Calculated properties

* Be$_4$C (I4/mmm, No. 139), treated as non-magnetic: DFT (r2SCAN) atomic volume 7.4 Å³ per atom
* rock-salt RbI (Fm-3m): DFT-PBEsol atomic volume 48.7 Å³ per atom; vs measured: volume 49.47 Å³/atom (diffraction)
* C$_2$MoTaV (R3m, No. 160): DFT-PBEsol C$_{33}$ 464.9 GPa, C$_{44}$ 144.2 GPa, Drude plasma energy ħω_p averaged over directions 5.578 eV, free-carrier plasma energy in the ab plane 5.274 eV, c-axis Drude plasma frequency 6.142 eV, (ρλ)_avg over directions 7.903 10⁻¹⁶ Ω m²
* BMoRe$_2$ (Cmcm, No. 63): DFT (r2SCAN) volumetric mass density 15.86 g/cm3, energy above the convex hull of competing phases -18 meV atom⁻¹, cohesion energy 7.01 eV/atom, electronic density of states at the Fermi level N(E$_F$) 0.43 per eV per atom
* CuInPt$_2$ (I4/mmm, No. 139): DFT (r2SCAN) magnetic moment 0.00 Bohr magnetons per atom
* NH4BI4 (I41/a): DFT (r2SCAN) volumetric mass density 3.56 g/cm3, cohesion energy 2.83 eV/atom
* NiO (Fm-3m): a test of r2SCAN+U's magnetic order (no splitting calculated) average altermagnetic splitting ⟨ΔE⟩ from HSE06 0.000 eV
* CLi$_2$O$_3$ (C2, No. 5): r2SCAN+rVV10 volumetric mass density 2.10 g/cm3, cohesion energy 5.27 eV/atom; vs measured: CLi2O3 (monoclinic, C2/c): density 2.11 g/cm³ (298 K)
* uranyl selenite (P2_1/m): HSE06+D3 atomic volume 14.8 Å³ per atom; vs measured: volume 15.22 Å³/atom (diffraction)
* CaY2Te2S2 (R-3m): DFT-PBE volumetric mass density 4.34 g/cm3, energy above the convex hull of competing phases 109 meV atom⁻¹, cohesion energy 4.75 eV/atom
* BiTbTe$_3$ (R$\bar{3}$m, No. 166): r2SCAN, of the electrons alone, at long wavelengths double refraction 0.910, refractive index (RI) 3.749
* CaZn (Pm-3m): DFT (r2SCAN) width of the hyperbolic energy window 0.00 eV, C* value in CIELAB colour space 10, L* 77, a* -8, colour coordinate b* -5, minimum plasma energy over polarizations 6.32 eV